Calculated properties

Crystal  Symmetry  System  Theory  Result  experiment
CuAu-ordered Ga2PAs  P-4m2  -  PBEsol  minimum optical phonon frequency ω_min at the Γ point (imaginary modes negative) 83.79 cm-1; average linear CTE at 300 K 5.582 ppm/K; linear thermal expansion coefficient perpendicular to the c axis at 300 K 5.658 ppm/K; linear expansion coefficient α_∥c at 300 K 5.430 ppm/K; mean Gruneisen parameter ⟨γ⟩ (300 K) 0.728; constant-pressure heat capacity at 300 K 90.64 J/(mol K)  GaP0.5As0.5 (alloy, F-43m): linear thermal expansion coefficient 5.91 10⁻⁶/K (lattice constant measurements)
antifluorite Rb2S  Fm-3m  -  PBE  minimum optical phonon frequency ω_min at the Γ point (imaginary modes negative) 78.98 cm-1; average linear CTE at 300 K 31.05 ppm/K; mean Gruneisen parameter ⟨γ⟩ (300 K) 1.443; constant-pressure heat capacity at 300 K 76.35 J/(mol K); entropy (298.15 K) 145.29 J/(mol K)  standard entropy 134 J/(mol K)
Al2NiRu  P4/mmm  -  PBEsol  minimum optical phonon frequency ω_min at the Γ point (imaginary modes negative) 166.9 cm-1; average linear CTE at 300 K 9.105 ppm/K; linear thermal expansion coefficient perpendicular to the c axis at 300 K 9.468 ppm/K; linear expansion coefficient α_∥c at 300 K 8.378 ppm/K; mean Gruneisen parameter ⟨γ⟩ (300 K) 1.771; constant-pressure heat capacity at 300 K 90.52 J/(mol K)  -
ThCr2Si2-type Co2LaSi2  I4/mmm  -  PET-OMAD-S (machine-learned potential)  minimum optical phonon frequency ω_min at the Γ point (imaginary modes negative) 146.2 cm-1; average linear CTE at 300 K 13.78 ppm/K; mean Gruneisen parameter ⟨γ⟩ (300 K) 2.148; constant-pressure heat capacity at 300 K 112.70 J/(mol K); entropy (298.15 K) 128.50 J/(mol K)  -
Na2Te  Fm-3m  -  PET-OMAD-S (machine-learned potential)  minimum optical phonon frequency ω_min at the Γ point (imaginary modes negative) 133.5 cm-1; average linear CTE at 300 K 35.46 ppm/K; mean Gruneisen parameter ⟨γ⟩ (300 K) 1.590; constant-pressure heat capacity at 300 K 76.41 J/(mol K); entropy (298.15 K) 127.89 J/(mol K)  heat capacity 77.3 J/(mol K) (C1 type, 298.15 K)
Cd2S3Zn  I-4m2  -  PBEsol  minimum optical phonon frequency ω_min at the Γ point (imaginary modes negative) 47.66 cm-1; average linear CTE at 300 K 4.970 ppm/K; mean Gruneisen parameter ⟨γ⟩ (300 K) 0.595; constant-pressure heat capacity at 300 K 138.12 J/(mol K); entropy (298.15 K) 204.48 J/(mol K)  -
CdCl2  Pnnm  -  PET-OMAD-S (machine-learned potential)  minimum optical phonon frequency ω_min at the Γ point (imaginary modes negative) 52.59 cm-1; average linear CTE at 300 K 25.02 ppm/K; mean Gruneisen parameter ⟨γ⟩ (300 K) 1.501; constant-pressure heat capacity at 300 K 74.04 J/(mol K); entropy (298.15 K) 121.32 J/(mol K)  CdCl2 (R-3m): heat capacity 17.85 cal/(mol K) (298 K); CdCl2 (trigonal, R-3m): standard entropy 115 J/(mol K)
Al3Ag  P4/mmm  -  PET-OMAD-S (machine-learned potential)  minimum optical phonon frequency ω_min at the Γ point (imaginary modes negative) 79.46 cm-1; average linear CTE at 300 K 19.96 ppm/K; linear thermal expansion coefficient perpendicular to the c axis at 300 K 21.98 ppm/K; linear expansion coefficient α_∥c at 300 K 15.93 ppm/K; mean Gruneisen parameter ⟨γ⟩ (300 K) 2.264; constant-pressure heat capacity at 300 K 96.52 J/(mol K)  -
LaPb3  Pm-3m  -  PBEsol  minimum optical phonon frequency ω_min at the Γ point (imaginary modes negative) 58.95 cm-1; average linear CTE at 300 K 17.48 ppm/K; mean Gruneisen parameter ⟨γ⟩ (300 K) 2.016; constant-pressure heat capacity at 300 K 103.68 J/(mol K); entropy (298.15 K) 216.16 J/(mol K)  linear thermal expansion coefficient 17.7 10⁻⁶/K (298 K, thermal expansion measured between 77 and 900 K)
C2NbTi  P4/mmm  -  PBEsol  minimum optical phonon frequency ω_min at the Γ point (imaginary modes negative) 264.2 cm-1; average linear CTE at 300 K 5.474 ppm/K; linear thermal expansion coefficient perpendicular to the c axis at 300 K 5.475 ppm/K; linear expansion coefficient α_∥c at 300 K 5.472 ppm/K; mean Gruneisen parameter ⟨γ⟩ (300 K) 1.715; constant-pressure heat capacity at 300 K 72.24 J/(mol K)  -
AlB2-type B2Nb  -  -  PBEsol  minimum optical phonon frequency ω_min at the Γ point (imaginary modes negative) 436.1 cm-1; average linear CTE at 300 K 5.596 ppm/K; linear thermal expansion coefficient perpendicular to the c axis at 300 K 3.005 ppm/K; linear expansion coefficient α_∥c at 300 K 10.78 ppm/K; mean Gruneisen parameter ⟨γ⟩ (300 K) 1.699; constant-pressure heat capacity at 300 K 49.50 J/(mol K)  linear thermal expansion coefficient 8 10⁻⁶/K, linear thermal expansion coefficient 5.51 10⁻⁶/K (polycrystal, in the basal plane, 298 to 1023 K, high-temperature X-ray diffraction), linear thermal expansion coefficient 8.5 10⁻⁶/K (powder, along c, 300 K, high-temperature X-ray diffraction), heat capacity 48 J/(mol K) (hexagonal)
LiRhAl2  Fm-3m  -  PBEsol  minimum optical phonon frequency ω_min at the Γ point (imaginary modes negative) 215.7 cm-1; average linear CTE at 300 K 11.47 ppm/K; mean Gruneisen parameter ⟨γ⟩ (300 K) 1.653; constant-pressure heat capacity at 300 K 87.96 J/(mol K); entropy (298.15 K) 94.68 J/(mol K)  -
α-Bi2Mg3  -  -  PBEsol  minimum optical phonon frequency ω_min at the Γ point (imaginary modes negative) 52.27 cm-1; average linear CTE at 300 K 18.62 ppm/K; linear thermal expansion coefficient perpendicular to the c axis at 300 K 18.26 ppm/K; linear expansion coefficient α_∥c at 300 K 19.34 ppm/K; mean Gruneisen parameter ⟨γ⟩ (300 K) 1.556; constant-pressure heat capacity at 300 K 122.75 J/(mol K)  -
NbO  Pm-3m  under 6 GPa  PBEsol  minimum optical phonon frequency ω_min at the Γ point (imaginary modes negative) 171.5 cm-1; average linear CTE at 300 K 4.168 ppm/K; mean Gruneisen parameter ⟨γ⟩ (300 K) 1.329; constant-pressure heat capacity at 300 K 39.76 J/(mol K); entropy (298.15 K) 38.36 J/(mol K)  NbO (NaCl type with ordered vacancies, Pm-3m) at ambient pressure: heat capacity 41.112 J/(mol K) (298.15 K, from fit to enthalpy data measured at 420-1702 K); NbO (Pm-3m) at ambient pressure: linear thermal expansion coefficient 4.8 10⁻⁶/K (295 to 1123 K, quoted in a table), standard entropy 46 J/(mol K) (298 K)
L12 NbRh3  -  -  PBEsol  minimum optical phonon frequency ω_min at the Γ point (imaginary modes negative) 156.7 cm-1; average linear CTE at 300 K 7.340 ppm/K; mean Gruneisen parameter ⟨γ⟩ (300 K) 2.245; constant-pressure heat capacity at 300 K 96.68 J/(mol K); entropy (298.15 K) 121.84 J/(mol K)  -
2H-AgCoO2  P6_3/mmc  -  PET-OMAD-S (machine-learned potential)  minimum optical phonon frequency ω_min at the Γ point (imaginary modes negative) 47.74 cm-1; average linear CTE at 300 K 7.358 ppm/K; linear thermal expansion coefficient perpendicular to the c axis at 300 K 9.259 ppm/K; linear expansion coefficient α_∥c at 300 K 3.557 ppm/K; mean Gruneisen parameter ⟨γ⟩ (300 K) 1.341; constant-pressure heat capacity at 300 K 75.20 J/(mol K)  -